First-principles data

DFT-r2SCAN run on cubic CuInRh₂ in Fm3̄m (remark: metallic, and in good metals electrons carry most of the heat) finished: bulk over shear modulus = 3.16, longitudinal sound speed = 4.94 km/s, transverse sound speed = 2.33 km/s, mean sound speed = 2.62 km/s, Debye temperature = 319 K, minimum lattice thermal conductivity = 0.89 W/(m K)
DFT-r2SCAN run on monoclinic CdGaO₅Sb in C2/c finished: electron density of states mass = 0.26 m_e, effective density of conduction states at 300 K = 3.4e+18 per cm³, distance to the next conduction band = 3.57 eV, hole mass = 4.2 m_e, hole density of states mass = 6.5 m_e, effective density of valence states at 300 K = 4.2e+20 per cm³
DFT-r2SCAN run on R-Nb₂O₅, -1% axial strain in the [010] direction finished: static dielectric constant = 20.2 [measured: unstrained Nb2O5 (amorphous): static permittivity 41.4 (ac value)]
DFT-r2SCAN run on tetragonal BaCu₂GaSn in P4/nmm finished: formation energy = -0.28 eV per atom
DFT-r2SCAN run on orthorhombic Ca₂O₃Zn in Immm finished: lowest optical phonon at the zone centre (negative if imaginary) = -150.5 cm⁻¹
r2SCAN+rVV10 run on C10H14O4Pt in P-1, -0.5% biaxial strain in the (001) plane finished: mean electron effective mass = 2.45 electron masses
r2SCAN+D3 run on Se₀.₃₁₈S₀.₂₈₂Ge₀.₂₇Sb₀.₁₃ glass (remark: a learned potential made the glass) finished: formation energy = -0.213 eV/atom
a learned potential run on strontium silicon yttrium oxynitride glass (Sr₀.₄₈Si₀.₄₃Y₀.₀₉O₁.₀₇₃N₀.₂₆₈) finished: density = 3.882 g/cm³, number density = 65.880 atoms/nm³, mean coordination of the cations = 5.551
r2SCAN+rVV10 run on monoclinic Se₂Y₄Zn in C2/m finished: field gradient Vzz (Zn) = 8.00 ×10²¹ V/m², field gradient's asymmetry (Zn) = 0.67, quadrupole coupling size (Zn) = 23.6 MHz, highest NQR line (Zn) = 6.59 MHz, field gradient Vzz (Se) = 3.30 ×10²¹ V/m², field gradient's asymmetry (Se) = 0.23
r2SCAN+rVV10 run on Fe₂B(101) on top of β-MoTe₂(001) finished: work of separation = 1.16 J/m², shortest distance across = 2.51 Å, contact potential = -0.54 eV
r2SCAN+rVV10 run on monoclinic Br₂ISc₂ in C2/m finished: mean Bader charge (Sc) = 1.07 e, mean Bader charge (I) = -0.67 e, mean Bader charge (Br) = -0.73 e
r2SCAN + SOC run on YCoSi in Pnma finished: orbital moments (spins along a, Co) = 0.046 μB
r2SCAN+rVV10 run on triclinic C₁₀H₄Cl₂N₂S in P1̄ finished: elastic constant (C44) = 12.5 GPa, elastic constant (C55) = 2.8 GPa, elastic constant (C66) = 2.5 GPa, elastic constant (C14) = -0.3 GPa, elastic constant (C15) = 1.2 GPa, elastic constant (C16) = 0.2 GPa
DFT-r2SCAN run on 2H-MoTe2 in P63/mmc finished: electronic permittivity by r2SCAN = 15.95 [measured: electronic permittivity 20.3 (2H, in the basal plane, infrared reflectivity)]
a dielectric-dependent hybrid + SOC run on KTaO₃/BaₓPb₁₋ₓSnO₃ (x = 0.5) heterojunction on a (001) KTaO₃ substrate finished: hole barrier from the first layer into the second = -0.300 eV, calculated first layer's gap = 3.775 eV, calculated second layer's gap = 3.159 eV
DFT-r2SCAN run on MoS2, O migration by the vacancy mechanism, bulk 2H, on S's site, paired with a vacancy of S, charge 0 (remark: At the highest saddle the closed shell isn't the lowest electronic state; If the spin changes on the way, to 2 unpaired electrons, the barrier in r2SCAN could be as low as 2.74 eV; If the spin changes on the way, to 2 unpaired electrons, the barrier in HSE06 could be as low as 2.54 eV; this method missed its lab check) finished: migration barrier (within the (0 0 1) plane) = 2.96 eV
r2SCAN + SOC run on orthorhombic CrSiTi in Pnma finished: orbital moments (spins along a, Ti) = -0.004 μB, orbital moments (spins along c, Ti) = -0.005 μB
DFT-r2SCAN run on rhombohedral Ba₂N₆W₂Zr in R3̄m finished: electrons per atom (filled shells, Ba 5p) = 6.0, band centre from the valence band top (filled shells, Ba 5p) = -12.59 eV, electrons per atom (filled shells, Zr 4d) = 1.9, band centre from the valence band top (filled shells, Zr 4d) = -3.25 eV, electrons per atom (filled shells, W 5d) = 3.9, band centre from the valence band top (filled shells, W 5d) = -3.20 eV
optB86b-vdW run on tetragonal CoFe₆Ge in P4/mmm, neutral antisite iron on the germanium sublattice, simulation box of 32 atoms finished: density of states within about 0.4 eV of the Fermi level = 0.843 states/eV per atom, spin polarisation near the Fermi level = -10.51 %, net spin moment of the cell = 62.76 μB, largest spin moment on one atom = 2.337 μB
r2SCAN+rVV10 with HSE06 band edges run on Co₂AlSi₂(0001) deposited on Ta₃N₅(001) (remark: this method failed a lab check: a barrier's change between two metals on one substrate) finished: electron barrier = 0.168 eV, hole barrier = 2.07 eV
DFT-r2SCAN run on cubic CoGaNiZr in F4̄3m finished: states at the Fermi level per eV per atom of its element (Zr 4d) = 0.29, states at the Fermi level per eV per atom of its element (Co 3d) = 0.097, states at the Fermi level per eV per atom of its element (Ni 3d) = 0.13, states at the Fermi level per eV per atom of its element (Ga 4s) = 0.005, states at the Fermi level per eV per atom of its element (Ga 4p) = 0.12
r2SCAN+U run on monoclinic InMoO₄ in P2₁/c, absolute temperature 600 K finished: frequency below which heat is carried in 100 nm grains (50%) = 75 cm-1, frequency below which heat is carried in 100 nm grains (90%) = 271 cm-1
r2SCAN + SOC run on Ca4SiN4 in P21/c, electrons finished: Seebeck coefficient at 600 K (doping 1e+18 per cm³) = -511 μV/K, Seebeck coefficient at 600 K (doping 1e+19 per cm³) = -316 μV/K, Seebeck coefficient at 600 K (doping 1e+20 per cm³) = -141 μV/K
GW (G0W0 from r2SCAN) run on rhombohedral CsO₆Te₂ in R3̄m finished: calculated band gap = 1.67 eV [measured: band gap 1.36 eV (powder, diffuse reflectance)]